Crystal	Symmetry	Case	experiment	Theory	Remark	Result
Ag<sub>2</sub>Cs<sub>8</sub>HgO	P-1	-	-	r2SCAN	-	formation energy -0.27 eV per atom
Te<sub>3</sub>Y<sub>4</sub>	R-3m	-	-	HSE06	-	average volume per atom 30.4 Å3/atom
Ca<sub>5</sub>Ge<sub>2</sub>Te<sub>2</sub>	Cmce	-	-	r²SCAN+rVV10	-	electron effective mass along c 0.64 m₀; effective mass of electrons along the crystallographic b axis 0.74 m₀; electron effective mass along the a axis 6.0 m₀
Ni<sub>2</sub>O<sub>6</sub>Te	P4<sub>2</sub>/mnm	-	-	r²SCAN+U	-	volume magnetization μ<sub>0M</sub> 0.26 T; electron spin polarisation at ε<sub>F</sub> 100 %
TiSi<sub>2</sub>(021) (Cmcm) on La<sub>2</sub>Zr<sub>2</sub>O<sub>7</sub>(110)	-	-	-	r²SCAN+rVV10	this method failed a lab check: work of separation	work per unit area to separate the interface into two free surfaces 0.867 J/m²
AsKSn	P6<sub>3</sub>mc	-	optical gap 0.65 eV (from a Tauc plot for an indirect gap, at an unstated temperature, by diffuse reflectance)	HSE06+D3	-	calculated band gap 1.17 eV
Ge<sub>6</sub>Mn<sub>6</sub>Yb	Amm2	-	-	r2SCAN	-	smallest germanium–germanium separation d<sub>min</sub> 2.51 Å; minimum Mn–Ge interatomic distance 2.53 Å; minimum Yb–Ge interatomic distance 2.81 Å
In<sub>4</sub>Sc<sub>3</sub>Y<sub>2</sub>	Pnma	-	-	r2SCAN	-	average Bader volume per Y atom 18.7 Å^3; average Bader volume per Sc atom 13.6 Å^3; average Bader volume per In atom 37.9 Å^3
F<sub>2</sub>HOP	Pbca	-	-	r²SCAN+rVV10	-	occupation n_2p per F atom 5.5; centroid of the occupied F 2p PDOS (E<sub>VBM</sub> = 0) -4.53 eV
Cd<sub>4</sub>SeTe<sub>3</sub>	Pmm2	electron transport	-	r²SCAN + SOC	-	thermopower at 600 K for a doping level of 1e+18 cm⁻³ -284 μV K⁻¹; thermopower at 600 K for a doping level of 1e+19 cm⁻³ -120 μV K⁻¹
I<sub>6</sub>MnSn<sub>2</sub>	P-31m	-	-	r²SCAN+U+rVV10	-	F<sub>vib</sub>(50 K) 12 meV/atom; F<sub>vib</sub>(100 K) 1 meV/atom; F<sub>vib</sub>(200 K) -35 meV/atom; F<sub>vib</sub>(298 K) -84 meV/atom; F<sub>vib</sub>(600 K) -279 meV/atom; F<sub>vib</sub>(1000 K) -597 meV/atom
Cs<sub>2</sub>MgTe<sub>4</sub>Ti	I-42m	-	-	rMS-RPBEl	-	electron effective mass 1.35 m₀
Chevrel-phase CeMo<sub>6</sub>Se<sub>8</sub>	R-3	-	-	r2SCAN	-	main component V<sub>zz</sub> of the EFG tensor at Mo -3.19 ×10²¹ V/m²; asymmetry parameter of the electric field gradient at Mo 0.41; magnitude of C<sub>Q</sub>(Mo) 1.70 MHz; highest pure quadrupole resonance frequency of molybdenum 0.494 MHz
Ba5Cr5O14	C2/m	-	-	r²SCAN+U	-	elastic stiffness C11 185 GPa; elastic stiffness C12 69.0 GPa; elastic stiffness C13 61.2 GPa; elastic stiffness C22 185 GPa; elastic stiffness C23 62.6 GPa; elastic stiffness C33 236 GPa
InLiTe<sub>2</sub>	Pna2<sub>1</sub>	light: 520, lifetime: 1, gap: HSE06, bands: semilocal	-	a photovoltaic cell's simulation (drift-diffusion, with HSE06's gap and AMSET on r²SCAN's bands)	-	PCE under a 520 nm laser 56.6 %; open-circuit photovoltage under laser excitation at 520 nm 1.62 V; short-circuit responsivity under a 520 nm laser 408 mA/W; J–V curve fill factor at a laser wavelength of 520 nm 85 %
TiFeRuGe	F-43m	-	-	r2SCAN	-	Ti phonon band center 269 cm^-1; Fe phonon band center 232 cm^-1; Ru phonon band center 205 cm^-1; Ge phonon band center 200 cm^-1
CoV	Pm-3m	+0.5% axial strain in the [110] direction	-	OFR2	-	average volume per atom 11.8 Å3/atom
Ag<sub>2</sub>BiPd<sub>5</sub>	I4/mmm	-	-	r2SCAN	-	DOS(E<sub>F</sub>) (with SOC) 0.45 per eV per atom
C<sub>8</sub>H<sub>7</sub>KS<sub>2</sub>	P2<sub>1</sub>/c	-	-	r²SCAN+rVV10 shifted to the HSE06 gap	-	photon energy hν at the 1 per micron onset of direct absorption 2.82 eV; calculated offset of the absorption onset above the band gap 0.08 eV; photon energy hν at the 10 per micron onset of direct absorption 3.44 eV; absorption coefficient at 589 nm from direct transitions 0.00 per μm; ideal solar conversion efficiency of a 0.5 micron thick PV cell without phonon-assisted absorption 6.3 %
sarcopside-type Ni<sub>3</sub>O<sub>8</sub>P<sub>2</sub>	-	-	-	r²SCAN+U	-	electron effective mass along the a axis 3.8 m₀; effective mass of electrons along the crystallographic b axis 8.8 m₀
FrCrMo2O8	P-3m1	-	-	r²SCAN+U	-	E(VB) − E(VB−1) in the spin channel of the valence-band maximum 0.04 eV
CuMgZn<sub>4</sub>	Pmma	-	-	r2SCAN	-	average Mg Bader charge 1.56 e; average Cu Bader charge -0.47 e; average Zn Bader charge -0.27 e
WSeTe	C2/m	sheet, 4 layers	-	r²SCAN+D3(BJ)	-	cleaving energy 0.43 J/m²
Ni<sub>5</sub>SrZn<sub>7</sub>	Imm2	-	-	r2SCAN	-	average Bader volume per Sr atom 16.1 Å^3; average Bader volume per Ni atom 13.5 Å^3; average Bader volume per Zn atom 13.8 Å^3